Zr2Sn in P4/nmm (on the lattice of Zr2Ge) was studied in r2SCAN, where its K_0 equals 173 GPa.
Within r2SCAN, Sr2Ir4Ga3Ge in P-4m2, no. 115 is found to have a K_0 of 124 GPa.
Within r2SCAN, La2RuPt3Al4 in P-4m2, no. 115 is found to have a K_0 of 126 GPa.
Within PET-MAD-S 1.6 (machine-learned potential), AgCu2SbSe4 in I-42m, no. 121 is found to have a K_0 of 59 GPa.
Sr6Bi2O11 in P1, no. 1 was studied in r2SCAN, where its K_0 equals 88 GPa.
CaZn5Al7 in Imm2, no. 44 was studied in r2SCAN, where its K_0 equals 78 GPa.
Within r2SCAN, Y2Sc2Ge2N in I4/mmm, no. 139 is found to have a K_0 of 100 GPa.
Within r2SCAN, Sc2HfAl in P4/mmm, no. 123 is found to have a K_0 of 82 GPa.
Experiment gives AlAs (F-43m) a bulk modulus of 74 GPa (X-ray diffraction in a diamond anvil cell). Within r2SCAN+rVV10, zinc-blende AlAs in F-43m, no. 216 is found to have a K_0 of 77 GPa.
Hf2NiGe2 in C2/m, no. 12 was studied in PBEsol, where its K_0 equals 162 GPa.
Within r2SCAN, NiSi3P4 in I-42m is found to have a K_0 of 116 GPa.
Y3AlS6 in Cmc21, no. 36 was studied in r2SCAN, where its K_0 equals 70 GPa.
AgMgCrF6 in P-31c was studied in r2SCAN+U, where its K_0 equals 57 GPa.
Within MACE-MPA-0 (machine-learned potential), BeCd4S4Se in R3m, no. 160 is found to have a K_0 of 53 GPa.
Within r2SCAN, NH4Y(SO4)2·H2O in P21/c, no. 14 is found to have a K_0 of 43 GPa.
Within SevenNet-l3i5 (machine-learned potential), AgAl5 in P-1, no. 2 is found to have a K_0 of 65 GPa.